Within r²SCAN shifted to the HSE06 gap, HgKF$_6$ (P$\bar{1}$) is found to have a refractive index at 589 nm normal to the bc plane of 1.92, a refractive index at 589 nm at 33° to the c axis of 2.28 and an index of refraction at 589 nm along a principal axis tilted 47° from b of 3.13. Within r2SCAN meta-GGA, TiRb$_2$BrCl$_5$ (I4mm) is found to have a relative permittivity ε$_r$ (electronic contribution, averaged over directions) of 3.204, a direction-averaged n(0) of 1.790 and a birefringence (n$_e$ − n$_o$) of 0.040. In$_4$HgZr$_5$ (P4/mmm) was studied in r2SCAN meta-GGA, where its Zr–Hg nearest-neighbor distance equals 3.09 Å, its Zr–In nearest-neighbor distance equals 3.13 Å, its minimum In–In interatomic distance equals 3.14 Å and its minimum Zr–Zr interatomic distance equals 3.14 Å. Nb$_3$Ta$_2$B$_6$ (Cmmm) was studied in r2SCAN meta-GGA, where its imaginary dielectric function ε$_2$ (interband only) at 3 eV equals 15 and its imaginary dielectric function ε$_2$ (interband only) at 5 eV equals 12. Within r²SCAN+SOC, InB$_4$P$_5$ (R3m) is found to have an electronic density of states near the Fermi level (within about 0.2 eV) of 0.168 states/eV per atom. Within r²SCAN+U and HSE06, Na2Mn2O3 (P43212) is found to have a C$_{11}$ of 117 GPa, a C$_{12}$ of 52.0 GPa, a C$_{13}$ of 56.9 GPa, a C$_{33}$ of 96.9 GPa, a C$_{44}$ of 32.5 GPa and a C$_{66}$ of 15.8 GPa. TiLa$_2$BaO$_5$ (Immm) was studied in r²SCAN+U, where its mean Ba Bader volume equals 26.6 Å³, its mean La Bader volume equals 19.4 Å³, its mean Ti Bader volume equals 7.7 Å³ and its mean O Bader volume equals 13.6 Å³. Within r2SCAN meta-GGA, Au$_2$CuTa (P4/mmm) is found to have a calculated fundamental gap including spin–orbit effects of 0.00 eV. In$_3$MnRb$_3$Br$_8$ (R$\bar{3}$m) was studied in r²SCAN+U+rVV10, where its Curie-Weiss temperature θ$_{CW}$ equals -1.5 K. Within DFT (PBEsol), Na3MnH6 (R-3) (-1.2% biaxial strain in the (11-20) plane) is found to have a frequency of the lowest Γ-point optical mode (negative values denote imaginary frequencies) of 78.05 cm-1. fluorite-type americium dioxide was studied in r2SCAN meta-GGA, where its Am 6d electron count per atom (filled states) equals 1.2, its mean energy of the filled americium 6d states measured from the Fermi level equals -4.28 eV, its Am 5f electron count per atom (filled states) equals 5.9, its mean energy of the filled americium 5f states measured from the Fermi level equals -1.43 eV, its O 2p electron count per atom (filled states) equals 4.6 and its mean energy of the filled oxygen 2p states measured from the Fermi level equals -3.43 eV. Within r2SCAN meta-GGA, AuScGe (F$\bar{4}$3m) is found to have a shear modulus μ of 45.8 GPa, an elastic modulus (E) of 120 GPa, a Poisson ratio of 0.31, a ρ of 8.62 g/cm^3, a bulk modulus of 108 GPa and a universal anisotropy index (5G_V/G$_R$ + K$_V$/K$_R$ − 6) of 0.74. Experiment gives As2Te3 (C2/m) a bulk modulus of 24 GPa (powder, high-pressure X-ray diffraction). α-As2Te3 (C2/m) was studied in r²SCAN+rVV10, where its bulk modulus B equals 26 GPa. the junction between K$_{0.5}$Na$_{0.5}$Ta$_{0.5}$Nb$_{0.5}$O$_3$ and KTa$_{0.5}$Sb$_{0.5}$O$_3$, (001) orientation, at the in-plane lattice constant of KTa$_{0.5}$Sb$_{0.5}$O$_3$ was studied in a dielectric-dependent hybrid + spin-orbit coupling (remark: this method failed a lab check: barrier for electrons), where its conduction band discontinuity ΔE$_c$ (positive if higher in the second layer) equals 1.181 eV. Sn$_4$PdCo (P4/mmm) was studied in MACE-MPA-0 (machine-learned potential), where its frequency of the lowest Γ-point optical mode (negative values denote imaginary frequencies) equals 62.35 cm-1. Within r²SCAN+rVV10, Np$_2$PbRb$_2$Se$_6$ (C2/m) is found to have a zz component of the Rb electric-field-gradient tensor in its principal axis system of -3.75 ×10²¹ V/m², a Rb quadrupolar asymmetry parameter η$_Q$ of 0.49, a Rb quadrupolar coupling magnitude of 12.1 MHz, a highest ν$_{NQR}$(Rb) of 6.30 MHz, a zz component of the Pb electric-field-gradient tensor in its principal axis system of -3.31 ×10²¹ V/m² and a Pb quadrupolar asymmetry parameter η$_Q$ of 0.19. Within r²SCAN+rVV10, C$_{26}$H$_{16}$N$_4$O$_4$ (P$\bar{1}$) is found to have an energy spacing of the two uppermost valence bands of 0.03 eV. Within r²SCAN+rVV10, CsCeSiS4 (Pnma) is found to have a magnetization of 0.061 T. Ce$_3$CaRb$_4$S$_8$ (R$\bar{3}$m) was studied in r²SCAN+rVV10, where its Fermi-level density of states equals 0.88 per eV per atom. Within r²SCAN+rVV10, KCs$_2$AsCl$_6$ (Fm$\bar{3}$m) is found to have a Cs 5p electron count per atom (filled states) of 6.0, a normalized first moment of the occupied Cs 5p projected density of states about the VBM of -6.88 eV, a K 3p electron count per atom (filled states) of 6.0, a normalized first moment of the occupied K 3p projected density of states about the VBM of -11.92 eV, an As 4s electron count per atom (filled states) of 2.0 and a normalized first moment of the occupied As 4s projected density of states about the VBM of -8.85 eV. Substitutional silicon on the aluminum site in AlK$_3$P$_2$ (P$\bar{1}$) (most favourable growth environment for this defect, position 2i, (x, y, z) = (0.34, 0.61, 0.99)) was studied in r²SCAN+rVV10 with HSE06 band edges (remark: further charges may be stable), where its ΔE$_f$(q = +1) with the Fermi energy at the VBM equals -0.73 eV, its ΔE$_f$(q = 0) with the Fermi energy at the VBM equals 0.55 eV and its ΔE$_f$(q = -1) with the Fermi energy at the VBM equals 2.22 eV. Within r2SCAN meta-GGA, Al$_6$Ru (Cmcm) is found to have a Fermi-level density of states of 0.26 per eV per atom. ZnIrTeO6 (P-31c) was studied in r2SCAN meta-GGA, where its shear modulus μ equals 61.6 GPa, its elastic modulus (E) equals 162 GPa, its Poisson ratio equals 0.32, its ρ equals 7.86 g/cm^3, its bulk modulus equals 135 GPa and its universal anisotropy index (5G_V/G$_R$ + K$_V$/K$_R$ − 6) equals 1.3. PbSrGeS$_4$ (P2$_1$/m) was studied in r²SCAN+rVV10, where its average net Bader charge per Sr atom equals 1.56 e, its average net Bader charge per Pb atom equals 1.18 e, its average net Bader charge per Ge atom equals 1.38 e and its average net Bader charge per S atom equals -1.03 e. Within r2SCAN meta-GGA, Zn$_6$HfSc (Amm2) is found to have a hyperbolic bandwidth of 0.00 eV and an average interband ε₂ between 800 and 2500 nm of 36. Within r²SCAN+U, Tl3BaMn2F9 (P-3m1) is found to have a Tl 6s electron count per atom (filled states) of 1.9, a normalized first moment of the occupied Tl 6s projected density of states about the VBM of -3.68 eV, a Tl 6p electron count per atom (filled states) of 0.5, a normalized first moment of the occupied Tl 6p projected density of states about the VBM of -4.13 eV, a Ba 5p electron count per atom (filled states) of 5.9 and a normalized first moment of the occupied Ba 5p projected density of states about the VBM of -11.06 eV. Within r2SCAN meta-GGA, Sr$_2$BN$_2$I (P2$_1$/m) (T = 300 K) is found to have a κ$_L$ along a of 1.1 W/m·K, a lattice thermal conductivity κ$_l$ in the b direction of 3.0 W/m·K and a lattice thermal conductivity along the c axis of 0.99 W/m·K. Sr$_2$FeCO$_3$F$_5$ (P2$_1$/c) was studied in HSE06 hybrid DFT, where its calculated VBM–CBM gap equals 4.0 eV. Within HSE06 hybrid DFT, a neutral Zn vacancy in Ca3Ag7Zn2 (C2/m) (36-atom cell, from the pure elements) (remark: doubtful: it includes the strain energy of another functional's geometry) is found to have an E$_{form}$ of 0.6 eV. Zn$_2$Ag$_2$SrBa (P$\bar{3}$m1) was studied in r2SCAN meta-GGA, where its ε′(633 nm) equals -11 and its optical dielectric constant (imaginary part, 633 nm) equals 11. Ru$_4$Hf$_3$Ge (Pmmm) was studied in r2SCAN meta-GGA, where its bare conduction-electron plasma energy E$_p$ equals 1.78 eV, its smallest eigenvalue of the unscreened plasma frequency tensor equals 1.53 eV, its energy of the lowest plasmon mode equals 16.22 eV, its solar absorptance of an opaque sample equals 49 %, its T$_{vis}$ of a 10 nm film equals 22 % and its hyperbolic bandwidth equals 0.00 eV. Ra$_4$NaB$_3$N$_6$ (Im$\bar{3}$m) was studied in r2SCAN meta-GGA, where its convex hull distance ΔE$_{hull}$ equals 0.0 meV/atom, its cohesive energy equals 4.93 eV/atom, its ρ equals 6.49 g/cm^3 and its formation energy with SOC equals -1.060 eV/atom.